Ag2Au (space group Cm, #8) by DFT-r2SCAN (remark: metallic, and in good metals electrons carry most of the heat) => Pugh's ratio B/G 4.04, v_l 3.45 km s⁻¹, transverse sound velocity 1.49 km s⁻¹, v_m 1.68 km s⁻¹, θ_Debye 193 K, κ_L,min 0.53 W/m·K
AuBaTe3Y (space group P21/m, #11) by r2SCAN+rVV10 => Pugh's ratio B/G 2.16, v_l 3.01 km s⁻¹, transverse sound velocity 1.61 km s⁻¹, v_m 1.80 km s⁻¹, θ_Debye 167 K, κ_L,min 0.34 W/m·K
AgBaZn (space group P63/mmc, #194) by DFT-r2SCAN (remark: metallic, and in good metals electrons carry most of the heat) => Pugh's ratio B/G 4.02, v_l 2.77 km s⁻¹, transverse sound velocity 1.20 km s⁻¹, v_m 1.35 km s⁻¹, θ_Debye 131 K, κ_L,min 0.31 W/m·K
AlCu3Ti (space group Cmcm, #63) by DFT-r2SCAN (remark: metallic, and in good metals electrons carry most of the heat) => Pugh's ratio B/G 2.39, v_l 5.89 km s⁻¹, transverse sound velocity 3.05 km s⁻¹, v_m 3.42 km s⁻¹, θ_Debye 433 K, κ_L,min 1.2 W/m·K
L12 Co3Ta by DFT-r2SCAN (remark: metallic, and in good metals electrons carry most of the heat) => Pugh's ratio B/G 2.78, v_l 5.45 km s⁻¹, transverse sound velocity 2.69 km s⁻¹, v_m 3.02 km s⁻¹, θ_Debye 394 K, κ_L,min 1.2 W/m·K
AlMnO4 (space group I41md, #109) by r2SCAN+U (remark: metallic, and in good metals electrons carry most of the heat) => Pugh's ratio B/G 2.06, v_l 9.09 km s⁻¹, transverse sound velocity 4.94 km s⁻¹, v_m 5.51 km s⁻¹, θ_Debye 784 K, κ_L,min 2.4 W/m·K
Mg2GaAl3 (space group R-3m) by DFT-r2SCAN (remark: metallic, and in good metals electrons carry most of the heat) => Pugh's ratio B/G 2.27, v_l 5.97 km s⁻¹, transverse sound velocity 3.15 km s⁻¹, v_m 3.52 km s⁻¹, θ_Debye 398 K, κ_L,min 0.99 W/m·K
AlK3O3 (space group C2/m, #12) by DFT-r2SCAN => Pugh's ratio B/G 2.64, v_l 5.10 km s⁻¹, transverse sound velocity 2.56 km s⁻¹, v_m 2.87 km s⁻¹, θ_Debye 331 K, κ_L,min 0.85 W/m·K
PbTe (space group P63/mmc, #194) by r2SCAN+rVV10 => Pugh's ratio B/G 2.31, v_l 2.88 km s⁻¹, transverse sound velocity 1.51 km s⁻¹, v_m 1.69 km s⁻¹, θ_Debye 155 K, κ_L,min 0.31 W/m·K; vs observed: PbTe (Fm-3m): mean speed of sound = 1.924 km/s (ultrasonic pulse echo); PbTe (cubic, Fm-3m): Debye temperature = 125 K (single crystal); PbTe (rock-salt, Fm-3m): longitudinal speed of sound = 2.91 km/s (ultrasonic), transverse speed of sound = 1610 m/s (ultrasonic)
Mn2SiW (space group Fm-3m, #225) by DFT-r2SCAN (remark: metallic, and in good metals electrons carry most of the heat) => Pugh's ratio B/G 1.89, v_l 6.74 km s⁻¹, transverse sound velocity 3.75 km s⁻¹, v_m 4.18 km s⁻¹, θ_Debye 545 K, κ_L,min 1.5 W/m·K
Cr3Mg2ScSe8 (space group R-3m, #166) by DFT-r2SCAN => Pugh's ratio B/G 2.58, v_l 4.74 km s⁻¹, transverse sound velocity 2.40 km s⁻¹, v_m 2.69 km s⁻¹, θ_Debye 282 K, κ_L,min 0.66 W/m·K
NiO8Ru2Sr (space group C2/m, #12) by r2SCAN+U => Pugh's ratio B/G 1.99, v_l 4.01 km s⁻¹, transverse sound velocity 2.20 km s⁻¹, v_m 2.45 km s⁻¹, θ_Debye 299 K, κ_L,min 0.78 W/m·K
Hf6Al7 (space group R-3m) by DFT-r2SCAN (remark: metallic, and in good metals electrons carry most of the heat) => Pugh's ratio B/G 1.28, v_l 5.36 km s⁻¹, transverse sound velocity 3.31 km s⁻¹, v_m 3.65 km s⁻¹, θ_Debye 414 K, κ_L,min 0.97 W/m·K
LaP2Rh3 (space group C2/m, #12) by DFT-r2SCAN (remark: metallic, and in good metals electrons carry most of the heat) => Pugh's ratio B/G 2.37, v_l 5.55 km s⁻¹, transverse sound velocity 2.89 km s⁻¹, v_m 3.23 km s⁻¹, θ_Debye 380 K, κ_L,min 0.98 W/m·K
YSc5In4 (space group P4/mmm) by DFT-r2SCAN (remark: metallic, and in good metals electrons carry most of the heat) => Pugh's ratio B/G 2.34, v_l 4.33 km s⁻¹, transverse sound velocity 2.26 km s⁻¹, v_m 2.53 km s⁻¹, θ_Debye 262 K, κ_L,min 0.60 W/m·K
AgAl5Te8 (space group P-42m, #111) by r2SCAN+rVV10 => Pugh's ratio B/G 1.96, v_l 3.49 km s⁻¹, transverse sound velocity 1.92 km s⁻¹, v_m 2.14 km s⁻¹, θ_Debye 203 K, κ_L,min 0.41 W/m·K
Fe2W Laves phase by DFT-r2SCAN (remark: metallic, and in good metals electrons carry most of the heat) => Pugh's ratio B/G 1.91, v_l 5.53 km s⁻¹, transverse sound velocity 3.07 km s⁻¹, v_m 3.42 km s⁻¹, θ_Debye 435 K, κ_L,min 1.2 W/m·K
Bi5SbY6 (space group C2/m, #12) by r2SCAN+rVV10 (remark: metallic, and in good metals electrons carry most of the heat) => Pugh's ratio B/G 1.63, v_l 3.82 km s⁻¹, transverse sound velocity 2.22 km s⁻¹, v_m 2.46 km s⁻¹, θ_Debye 234 K, κ_L,min 0.47 W/m·K
Mo5Nb7 (space group Cmmm, #65) by DFT-r2SCAN (remark: metallic, and in good metals electrons carry most of the heat) => Pugh's ratio B/G 3.21, v_l 5.70 km s⁻¹, transverse sound velocity 2.67 km s⁻¹, v_m 3.01 km s⁻¹, θ_Debye 349 K, κ_L,min 0.93 W/m·K
In4Mg3Sn (space group C2/m, #12) by DFT-r2SCAN (remark: metallic, and in good metals electrons carry most of the heat) => Pugh's ratio B/G 4.44, v_l 3.28 km s⁻¹, transverse sound velocity 1.36 km s⁻¹, v_m 1.54 km s⁻¹, θ_Debye 160 K, κ_L,min 0.40 W/m·K
Ni5TiZn4 (space group P4/mmm, #123) by DFT-r2SCAN (remark: metallic, and in good metals electrons carry most of the heat) => Pugh's ratio B/G 2.83, v_l 5.44 km s⁻¹, transverse sound velocity 2.67 km s⁻¹, v_m 3.00 km s⁻¹, θ_Debye 391 K, κ_L,min 1.2 W/m·K
C9H14O2 (space group P21, #4) by r2SCAN+rVV10 => Pugh's ratio B/G 1.56, v_l 4.00 km s⁻¹, transverse sound velocity 2.35 km s⁻¹, v_m 2.61 km s⁻¹, θ_Debye 389 K, κ_L,min 1.2 W/m·K
O12Tl6U (space group R-3, #148) by DFT-r2SCAN => Pugh's ratio B/G 3.82, v_l 4.20 km s⁻¹, transverse sound velocity 1.85 km s⁻¹, v_m 2.09 km s⁻¹, θ_Debye 257 K, κ_L,min 0.75 W/m·K
Sr6NiRu2O12 (space group C2/m) by r2SCAN+U => Pugh's ratio B/G 1.83, v_l 6.22 km s⁻¹, transverse sound velocity 3.50 km s⁻¹, v_m 3.89 km s⁻¹, θ_Debye 484 K, κ_L,min 1.3 W/m·K